{"compound": "B4As3N", "space_group": "P-43m, no. 215", "method": "PET-OMAD-S (machine-learned potential)", "mean linear expansion coefficient α at 300 K [10⁻⁶/K]": 4.438, "Grüneisen parameter at 300 K": 0.958, "constant-pressure heat capacity at 300 K [J/(mol K)]": 132.72, "entropy at 298.15 K [J/(mol K)]": 112.72}
{"compound": "ordered ZnGe0.5Si0.5N2", "space_group": "Pc, no. 7", "system": "element: Ge", "method": "r2SCAN+rVV10, harmonic, at constant volume", "harmonic heat capacity CV at 298 K (r2SCAN) [J/(mol K)]": 66.4}
{"compound": "Yb2TlPb2", "space_group": "Cmmm, no. 65", "method": "PBEsol, quasi-harmonic to first order, at constant pressure, with the electrons' part, if any", "heat capacity at constant pressure at 300 K by PBEsol [J/(mol K)]": 132.0}
{"compound": "Tc6CoGe", "space_group": "P-6m2, no. 187", "method": "PBEsol, harmonic, at constant volume", "harmonic lattice specific heat at 298 K computed with the PBEsol functional [J/(mol K)]": 185.6}
{"compound": "half-Heusler TiPtGe", "space_group": "F-43m", "system": "at 12 GPa", "method": "PET-OMAD-S (machine-learned potential)", "frequency of the lowest Γ-point optical mode (negative values denote imaginary frequencies) [cm^-1]": 225.5, "mean linear expansion coefficient α at 300 K [10⁻⁶/K]": 5.234, "Grüneisen parameter at 300 K": 1.458, "constant-pressure heat capacity at 300 K [J/(mol K)]": 68.58, "entropy at 298.15 K [J/(mol K)]": 86.04}
{"compound": "YbAg5", "space_group": "P63mc, no. 186", "method": "PBEsol, quasi-harmonic to first order, at constant pressure, with the electrons' part, if any", "heat capacity at constant pressure at 300 K by PBEsol [J/(mol K)]": 154.8}
{"compound": "LiIr", "space_group": "P-6m2, no. 187", "method": "DFT (PBEsol)", "frequency of the lowest Γ-point optical mode (negative values denote imaginary frequencies) [cm^-1]": 193.8, "mean linear expansion coefficient α at 300 K [10⁻⁶/K]": 10.04, "basal-plane linear expansion coefficient α⊥ at 300 K [10⁻⁶/K]": 5.697, "c-axis coefficient of thermal expansion (CTE) at 300 K [10⁻⁶/K]": 18.73, "Grüneisen parameter at 300 K": 1.539, "constant-pressure heat capacity at 300 K [J/(mol K)]": 44.56}
{"compound": "wurtzite ZnS", "system": "at 2.5 GPa", "measured": "ZnS (F-43m) at ambient pressure: heat capacity 46 J/(mol K) (298.15 K, evaluated table of thermochemical data); ZnS (phase not stated) at ambient pressure: Grüneisen parameter 0.63 (298 K); ZnS (wurtzite 2H, P63mc) at ambient pressure: linear thermal expansion coefficient 6.2 10⁻⁶/K (298 K, average coefficient)", "method": "PET-OMAD-S (machine-learned potential)", "frequency of the lowest Γ-point optical mode (negative values denote imaginary frequencies) [cm^-1]": 67.88, "mean linear expansion coefficient α at 300 K [10⁻⁶/K]": 5.197, "basal-plane linear expansion coefficient α⊥ at 300 K [10⁻⁶/K]": 2.422, "c-axis coefficient of thermal expansion (CTE) at 300 K [10⁻⁶/K]": 10.75, "Grüneisen parameter at 300 K": 0.686, "constant-pressure heat capacity at 300 K [J/(mol K)]": 44.72}
{"compound": "InP", "measured": "linear thermal expansion coefficient 4.75 10⁻⁶/K (288 to 923 K), Grüneisen parameter 0.6 (high-temperature value, thermal expansion), heat capacity 45.4 J/(mol K) (298 K), standard entropy 59.8 J/(mol K) (298 K)", "method": "DFT (PBEsol)", "mean linear expansion coefficient α at 300 K [10⁻⁶/K]": 4.467, "Grüneisen parameter at 300 K": 0.605, "constant-pressure heat capacity at 300 K [J/(mol K)]": 45.32, "entropy at 298.15 K [J/(mol K)]": 64.54}
{"compound": "LaPO4", "space_group": "I41/amd", "measured": "LaPO4 (monazite, P21/c): standard entropy 108.7 J/(mol K) (298 K)", "method": "DFT (PBEsol)", "entropy at 298.15 K [J/(mol K)]": 107.82}
{"compound": "Ca2Pb7F18", "space_group": "P42/mnm", "method": "a learned potential, harmonic, on a structure that the potential relaxed and DFT didn't", "edge ratio ν_high/ν_low of the lowest-lying vibrational band gap predicted by an ML potential (1 for a gapless spectrum)": 1.14, "zero-point vibrational energy (ZPVE) from a machine-learning interatomic potential [meV atom⁻¹]": 32.9, "vibrational entropy at 298 K by a learned potential [J/(mol K)]": 910}
{"compound": "HF", "space_group": "Cmc21", "method": "PBEsol, harmonic", "upper bound over lower bound of the lowest phononic bandgap from DFT-PBEsol (taken as 1 without a gap)": 2.21, "harmonic ZPVE at the GGA-PBEsol level [meV atom⁻¹]": 158.7, "vibrational entropy at 298 K (PBEsol) [J/(mol K)]": 42.8, "harmonic lattice specific heat at 298 K computed with the PBEsol functional [J/(mol K)]": 25.4}
{"compound": "Zr2B2S", "space_group": "P63/mmc", "method": "PBEsol, harmonic, at constant volume", "harmonic lattice specific heat at 298 K computed with the PBEsol functional [J/(mol K)]": 93.5}
{"compound": "chalcopyrite ZnSiAs2", "system": "temperature: 300", "measured": "standard entropy 129 J/(mol K) (298 K, integrated from measured Cp, low-temperature calorimetry)", "method": "PET-OMat, anharmonic (SCPH), at 300 K, on a structure that the potential relaxed and DFT didn't", "equilibrium volume at 300 K (SCPH, MLIP) [Å^3/atom]": 22.42, "lattice vibrational entropy at T = 300 K (SCPH, ML force field) [J/(mol K)]": 124.0}
{"compound": "tetragonal HfH2", "method": "PET-OMAD-S (machine-learned potential)", "mean linear expansion coefficient α at 300 K [10⁻⁶/K]": 5.732, "Grüneisen parameter at 300 K": 1.342, "constant-pressure heat capacity at 300 K [J/(mol K)]": 30.27, "entropy at 298.15 K [J/(mol K)]": 42.06}
{"compound": "Be", "space_group": "P63/mmc, no. 194", "system": "at 6 GPa", "measured": "Be (A3, P63/mmc) at ambient pressure: linear thermal expansion coefficient 11 10⁻⁶/K (single crystal, along c); Be (P63/mmc) at ambient pressure: linear thermal expansion coefficient 12.4 10⁻⁶/K (in the basal plane, 300 K), Grüneisen parameter 1.17, heat capacity 16 J/(mol K) (273 to 373 K, mean over 0 to 100 C); Be (hcp, P63/mmc) at ambient pressure: linear thermal expansion coefficient 11.5 10⁻⁶/K (293 K)", "method": "DFT (PBE)", "frequency of the lowest Γ-point optical mode (negative values denote imaginary frequencies) [cm^-1]": 482.3, "mean linear expansion coefficient α at 300 K [10⁻⁶/K]": 8.377, "basal-plane linear expansion coefficient α⊥ at 300 K [10⁻⁶/K]": 9.225, "c-axis coefficient of thermal expansion (CTE) at 300 K [10⁻⁶/K]": 6.680, "Grüneisen parameter at 300 K": 1.108, "constant-pressure heat capacity at 300 K [J/(mol K)]": 15.02}
{"compound": "antiperovskite La3SnC", "method": "r2SCAN+rVV10, harmonic, at constant volume", "harmonic heat capacity CV at 298 K (r2SCAN) [J/(mol K)]": 119.0}
{"compound": "CaNdAlO4", "space_group": "I4mm, no. 107", "method": "PET-OMat, quasi-harmonic to first order, at constant pressure (on a structure that the potential relaxed and DFT didn't)", "heat capacity at constant pressure at 300 K by a learned potential [J/(mol K)]": 142.1}
{"compound": "NaHfZr2N4", "space_group": "Cmmm, no. 65", "method": "a learned potential, quasi-harmonic to first order, at constant pressure, on a structure that the potential relaxed and DFT didn't", "heat capacity at constant pressure at 300 K by a learned potential [J/(mol K)]": 157.6}
{"compound": "SrCdBiH", "space_group": "R-3m, no. 166", "system": "element: Sr", "method": "PBEsol, harmonic, at constant volume", "harmonic lattice specific heat at 298 K computed with the PBEsol functional [J/(mol K)]": 83.2}
{"compound": "ScF3", "space_group": "Fd-3m, no. 227", "measured": "ScF3 (ReO3 type, Pm-3m): heat capacity 83.3 J/(mol K) (298 K)", "method": "PET-OMAD, quasi-harmonic to first order, at constant pressure (on a structure that the potential relaxed and DFT didn't)", "heat capacity at constant pressure at 300 K by a learned potential [J/(mol K)]": 84.0}
{"compound": "Y2HfB6", "space_group": "R-3m, no. 166", "method": "DFT (PBEsol)", "mean linear expansion coefficient α at 300 K [10⁻⁶/K]": 5.689, "Grüneisen parameter at 300 K": 1.310, "constant-pressure heat capacity at 300 K [J/(mol K)]": 157.50, "entropy at 298.15 K [J/(mol K)]": 132.12}
{"compound": "Sc2NiPd", "space_group": "Fm-3m", "method": "DFT (PBEsol)", "mean linear expansion coefficient α at 300 K [10⁻⁶/K]": 12.63, "Grüneisen parameter at 300 K": 1.883, "constant-pressure heat capacity at 300 K [J/(mol K)]": 99.04, "entropy at 298.15 K [J/(mol K)]": 149.64}
{"compound": "NiAs-type TiAs", "method": "PET-OMAD-S (machine-learned potential)", "frequency of the lowest Γ-point optical mode (negative values denote imaginary frequencies) [cm^-1]": 180.7, "mean linear expansion coefficient α at 300 K [10⁻⁶/K]": 12.38, "basal-plane linear expansion coefficient α⊥ at 300 K [10⁻⁶/K]": 41.76, "c-axis coefficient of thermal expansion (CTE) at 300 K [10⁻⁶/K]": -46.37, "Grüneisen parameter at 300 K": 1.798, "constant-pressure heat capacity at 300 K [J/(mol K)]": 46.94}